Simulation summary

r2SCAN + spin-orbit coupling gives electrons in trigonal ScAlTeO₆ in P3̄1c, #163 a S (300 K, doping 1e+18 cm⁻³) of -618 μV/K, a S (300 K, doping 1e+19 cm⁻³) of -420 μV/K, a S (300 K, doping 1e+20 cm⁻³) of -228 μV/K and a S (300 K, doping 1e+21 cm⁻³) of -80 μV/K.
DFT (r2SCAN) gives monoclinic Tl₂Cr₂GeS₆ in C2/m, #12 a Ge-site Vzz of -0.89 ×10²¹ V/m², an EFG asymmetry (Ge) of 0.97, a Ge quadrupolar coupling constant CQ (absolute value) of 4.24 MHz and a highest pure quadrupole resonance frequency of germanium of 0.649 MHz.
r2SCAN+U predicts that monoclinic MgCrF₅ (magnesium chromium fluoride) in P2₁/c, #14 has a net magnetization of 0.42 T.
DFT (r2SCAN) gives tetragonal intermetallic CaIrSn₃ in I4mm, #107 a formation energy of -0.42 eV atom⁻¹.
DFT (r2SCAN) gives brannerite-type MgV2O6 in C2/m (remark: without LO-TO splitting) a highest optical phonon frequency at Γ of 962 cm⁻¹. In the lab, it shows a highest zone-centre phonon of 925 cm⁻¹ (powder, Raman).
DFT (r2SCAN) gives a random alloy of V₀.₇₅Ti₀.₂₅N in Fm3̄m, #225 a ΔE_mix of -12.5 meV atom⁻¹, a regular-solution coefficient of the mixing energy of -0.133 eV per shared site, a mass density of 5.85 g/cc and an excess volume over the linear Vegard interpolation between end members of 0.6 %.
DFT-PBEsol predicts that Cd4STe3 in Amm2 has a lowest optical phonon frequency at Γ (imaginary shown as negative) of 25.58 cm⁻¹, a mean phonon thermal conductivity κph at a temperature of 300 K of 3.523 W m⁻¹ K⁻¹ and an average lattice thermal conductivity of the isotopically pure crystal at room temperature of 3.565 W m⁻¹ K⁻¹.
DFT (r2SCAN) predicts that orthorhombic Cu₄IrO₄ (copper iridium oxide) in Immm, #71 (remark: the magnetic order is undecided) has a net magnetic moment μ of 0.11 μ_B/atom.